Computed values

MnFeS2 (I-42d)
functional: r2SCAN meta-GGA
volume per atom: 20 Å³/atom

LiPbCl3 (R3c, No. 161)
functional: r2SCAN meta-GGA
ion-clamped dielectric constant: 3.69
frequency of the lowest-lying optic mode at the zone centre: 51 cm⁻¹
maximum zone-center phonon frequency with LO-TO splitting: 306 cm⁻¹
average polar-mode frequency ⟨ω⟩: 80 cm⁻¹

Ti2OsRh (Fm-3m, No. 225)
functional: isotropic Eliashberg theory in PBEsol
superconducting critical temperature T_c from the isotropic Eliashberg equations: 3.6 K

CaF2-type NiSi2, (111) in-plane biaxial strain of +3%
functional: CHGNet 0.3.0 (machine-learned potential)
energy relative to the unstrained structure: 0.305 meV/atom
⟨σ_∥⟩ (tension positive): 1.852 GPa

dolomite (CaMgC2O6)
functional: DFT (PBEsol)
remark: without LO-TO splitting
highest phonon wavenumber at q = 0 (without LO–TO splitting): 1442 cm⁻¹
expt.: highest zone-centre phonon 1441 cm⁻¹ (295 K, Raman)

K2Be2TeS4 (C2/m, No. 12)
functional: r2SCAN meta-GGA
density ρ: 2.73 g/cm3
energy above the lowest-energy combination of other phases: 77 meV/atom
E_coh: 3.61 eV/atom

UMgPt2 (Fm-3m)
functional: r2SCAN meta-GGA
volume per atom: 19 Å³/atom

KNa2AuO2 (Pnnm), (001) surface, 5.9 Å film
functional: HSE06@PBE
theoretical VBM–CBM gap: 2.3 eV

Mn2PCl (P4mm)
functional: r2SCAN+rVV10
density ρ: 3.63 g/cm3
energy above the lowest-energy combination of other phases: 369 meV/atom
E_coh: 3.57 eV/atom

CaNi2Zn3 (P6/mmm, No. 191)
functional: DFT (PBE)
density ρ: 6.13 g/cm3
energy above the lowest-energy combination of other phases: 17 meV/atom
E_coh: 2.76 eV/atom
D(E_F): 0.49 per eV per atom

LiBGeSe4 (I-4)
functional: DFT (PBEsol)
E_f: -0.4 eV/atom

PtCu3 (Pm-3m), +1.5% biaxial strain in the (111) plane, other dimensions held
functional: SevenNet-l3i5 (machine-learned potential)
lowest Γ-point phonon frequency excluding acoustic modes (imaginary reported as negative): 116.1 cm⁻¹

Sr3Ca2O5 (C2/m, No. 12), point defect Sc_Sr (site 2 of 2), substitution level 1/9
functional: DFT-LDA
lattice parameter a: 11.45 Å
b-axis lattice constant: 3.438 Å
cell parameter along the c axis: 8.432 Å
average distance from the impurity site to the 6 nearest atoms: 2.206 Å
volume change per atom: -3.486 %

WCoSi (Ama2, No. 40)
functional: r2SCAN meta-GGA
E_f: -0.3 eV/atom

LaCuSe2 (P21/c), temperature: 300
functional: Boltzmann equation in PET-MAD, on a structure that the potential relaxed and DFT didn't
average κ_L at 300 K (MLIP, BTE): 1.49 W/mK
maximum directional lattice thermal conductivity κ_lat at T = 300 K (BTE with MLIP force constants): 1.82 W/mK
lowest directional lattice thermal conductivity at 300 K from the Boltzmann transport equation with a machine-learning interatomic potential: 1.13 W/mK
κ_L anisotropy (max/min) at 300 K from the phonon BTE with an ML potential: 1.61
MLIP-BTE average κ_lat at 300 K with no isotope scattering: 1.49 W/mK
mode-averaged relative phonon linewidth ⟨Γ/ω⟩ (MLFF + BTE, 300 K): 4.8 %

KSeO2F (P21/m, No. 11)
functional: HSE06 hybrid DFT
E_f: -1.6 eV/atom